Simulation summary

Within r²SCAN, Ba1 O6 Si1 Te1 in P-31c is found to have a Cv (T = 50 K) of 26.1 J/(mol K), a Cv (T = 100 K) of 58.5 J/(mol K), a Cv (T = 200 K) of 116.1 J/(mol K), a Cv (T = 298 K) of 155.7 J/(mol K), a Cv (T = 600 K) of 201.6 J/(mol K) and a Cv (T = 1000 K) of 216.0 J/(mol K).
Within r²SCAN, brannerite-type ZnV2O6 is found to have a Cv (T = 50 K) of 26.1 J/(mol K), a Cv (T = 100 K) of 69.3 J/(mol K), a Cv (T = 200 K) of 130.5 J/(mol K), a Cv (T = 298 K) of 163.8 J/(mol K), a Cv (T = 600 K) of 203.4 J/(mol K) and a Cv (T = 1000 K) of 216.0 J/(mol K).
Within r²SCAN+rVV10, O6 Sn5 in P21/c is found to have a Cv (T = 50 K) of 58 J/(mol K), a Cv (T = 100 K) of 118 J/(mol K), a Cv (T = 200 K) of 187 J/(mol K), a Cv (T = 298 K) of 223 J/(mol K), a Cv (T = 600 K) of 258 J/(mol K) and a Cv (T = 1000 K) of 268 J/(mol K).
Be8 Na5 O11 Rb1 in P-1 was studied in r²SCAN, where its Cv (T = 50 K) equals 65 J/(mol K), its Cv (T = 100 K) equals 165 J/(mol K), its Cv (T = 200 K) equals 312 J/(mol K), its Cv (T = 298 K) equals 412 J/(mol K), its Cv (T = 600 K) equals 545 J/(mol K) and its Cv (T = 1000 K) equals 592 J/(mol K).
Measurements on Al2 S3 (P61) find a heat capacity of 105.1 J/(mol K) (298.15 K, evaluated compilation). Al2 S3 in I41/amd was studied in r²SCAN, where its Cv (T = 50 K) equals 12.0 J/(mol K), its Cv (T = 100 K) equals 45.0 J/(mol K), its Cv (T = 200 K) equals 89.0 J/(mol K), its Cv (T = 298 K) equals 106.0 J/(mol K), its Cv (T = 600 K) equals 119.5 J/(mol K) and its Cv (T = 1000 K) equals 123.0 J/(mol K).
Within r²SCAN, Mg6 Mn1 S8 in Fm-3m is found to have a Cv (T = 50 K) of 42 J/(mol K), a Cv (T = 100 K) of 165 J/(mol K), a Cv (T = 200 K) of 294 J/(mol K), a Cv (T = 298 K) of 334 J/(mol K), a Cv (T = 600 K) of 363 J/(mol K) and a Cv (T = 1000 K) of 370 J/(mol K).
Experiment gives Cr2 Se3 (γ) a heat capacity of 122.9 J/(mol K) (298.15 K). Cr2 Se3 in P-31c was studied in r²SCAN, where its Cv (T = 50 K) equals 30.0 J/(mol K), its Cv (T = 100 K) equals 75.0 J/(mol K), its Cv (T = 200 K) equals 108.0 J/(mol K), its Cv (T = 298 K) equals 116.5 J/(mol K), its Cv (T = 600 K) equals 122.5 J/(mol K) and its Cv (T = 1000 K) equals 124.0 J/(mol K).
As1 Cs1 F6 in R-3 was studied in r²SCAN, where its Cv (T = 50 K) equals 60.0 J/(mol K), its Cv (T = 100 K) equals 88.0 J/(mol K), its Cv (T = 200 K) equals 132.8 J/(mol K), its Cv (T = 298 K) equals 159.2 J/(mol K), its Cv (T = 600 K) equals 186.4 J/(mol K) and its Cv (T = 1000 K) equals 194.4 J/(mol K).
Al20 Ce1 Cr2 in Fd-3m was studied in r²SCAN, where its Cv (T = 50 K) equals 74 J/(mol K), its Cv (T = 100 K) equals 253 J/(mol K), its Cv (T = 200 K) equals 446 J/(mol K), its Cv (T = 298 K) equals 508 J/(mol K), its Cv (T = 600 K) equals 557 J/(mol K) and its Cv (T = 1000 K) equals 568 J/(mol K).
Within r²SCAN, MnPd3O8 in R-3m is found to have a Cv (T = 50 K) of 20 J/(mol K), a Cv (T = 100 K) of 59 J/(mol K), a Cv (T = 200 K) of 149 J/(mol K), a Cv (T = 298 K) of 210 J/(mol K), a Cv (T = 600 K) of 272 J/(mol K) and a Cv (T = 1000 K) of 289 J/(mol K).
Within r²SCAN, Ge1 Mg4 Sn1 in R-3m is found to have a Cv (T = 50 K) of 35.4 J/(mol K), a Cv (T = 100 K) of 88.8 J/(mol K), a Cv (T = 200 K) of 129.0 J/(mol K), a Cv (T = 298 K) of 139.8 J/(mol K), a Cv (T = 600 K) of 147.0 J/(mol K) and a Cv (T = 1000 K) of 148.8 J/(mol K).
Within r²SCAN+rVV10, Cl5 K2 La1 in Pnma is found to have a Cv (T = 50 K) of 76.8 J/(mol K), a Cv (T = 100 K) of 144.8 J/(mol K), a Cv (T = 200 K) of 182.4 J/(mol K), a Cv (T = 298 K) of 191.2 J/(mol K), a Cv (T = 600 K) of 197.6 J/(mol K) and a Cv (T = 1000 K) of 199.2 J/(mol K).